crystal & symmetry & case & lab value & method & remark & result \\
\hline
CdZnO2 & Pmc21 & (010) surface, 12.1 Å film & - & LDA & - & surface ionization energy 6.01 eV \\
beta-Zr2N2S & - & (11-20) slab, 7.1 Å slab & - & PBE & - & surface ionization energy 5.52 eV \\
ScAl5N6 & C2/m & (010) slab, 8.8 Å slab & - & vdW-DF-cx & - & surface ionization energy 4.79 eV \\
ordered Cd0.5Zn0.5Cl2 & - & two-dimensional (2D) nanosheet & - & HSE06 & - & ionization energy 8.74 eV \\
TiSSe & - & two-dimensional (2D) nanosheet & - & r2SCAN & - & ionization energy 6.48 eV \\
Cd2MgSeTe2 & P3m1 & (11-20) slab, 9.1 Å slab & - & HSE06@PBE & - & surface ionization energy 6.08 eV \\
BaCd2SbBi & P3m1 & (11-20) slab, 9.9 Å slab & - & revPBE & - & surface ionization energy 3.39 eV \\
ZnAsS & Pnma & (010) slab, 7.4 Å slab & - & PBEsol & - & surface ionization energy 4.64 eV \\
hexagonal lanthanum trichloride & P63/m & (0001) slab, 6.6 Å slab & - & HSE06@PBE & - & surface ionization energy 7.82 eV \\
gallium monosulfide & R-3m & two-dimensional (2D) nanosheet, 3 monolayers & GaS (P63/mmc): surface ionisation energy 6.5 eV (ultraviolet photoemission in ultrahigh vacuum) & PBE+D3 & - & surface ionization energy 5.54 eV \\
beta-trigermanium tetranitride & P63/m & (0001) slab, 4.6 Å slab & - & PBE0@PBE & - & surface ionization energy 7.29 eV \\
cubic indium monophosphide & F-43m & (110) slab, 6.3 Å slab & surface ionisation energy 5.85 eV ((110) face, photoemission) & RPBE+D3(BJ) & - & surface ionization energy 5.27 eV \\
LiAlSnSe4 & I-4 & (100) surface & - & r2SCAN+rVV10 & - & surface ionization energy 6.15 eV \\
MgTe & P63mc & (10-10) surface, 7.9 Å film & - & PBEsol & - & surface ionization energy 5.73 eV \\
mercury(II) selenide & - & (110) thin film, roughly 9 Å in thickness, outermost Se sites occupied by Te & - & HSE06 & - & ionization energy 5.23 eV \\
wurtzite indium mononitride & - & (10-10) slab, 6.1 Å slab & - & r2SCAN & - & surface ionization energy 5.26 eV \\
In2O3 & - & (0001) film, about 10 Å thick, with Ga for the outermost In & - & PBE & - & ionization energy 6.98 eV \\
InGaAs2 & P3m1 & (11-20) surface, 4.1 Å film & - & BLYP & - & surface ionization energy 5.06 eV \\
c-boron nitride & - & (110) slab, 6.4 Å slab & - & PBEsol & - & surface ionization energy 6.58 eV \\
ordered Sr0.2Ca0.8S & R-3m & (11-20) slab, 6.1 Å slab & - & optB88-vdW & - & surface ionization energy 3.78 eV \\
scandium orthoaluminate & C2/m & (100) slab, 12.3 Å slab & - & PBEsol & - & surface ionization energy 6.50 eV \\
KSi2(NH)(NH2)N2 & P21 & (001) slab & - & r2SCAN+rVV10 & - & surface ionization energy 2.56 eV \\
MoSSe & - & two-dimensional (2D) nanosheet, strained +1.5% along both in-plane axes & - & HSE06@PBE & doubtful & ionization energy 5.55 eV \\
alpha-molybdenum(IV) telluride & - & two-dimensional (2D) nanosheet, 3 monolayers & MoTe2 (P63/mmc): surface ionisation energy 4.9 eV ((0001) face, photoemission) & LDA & - & surface ionization energy 5.04 eV \\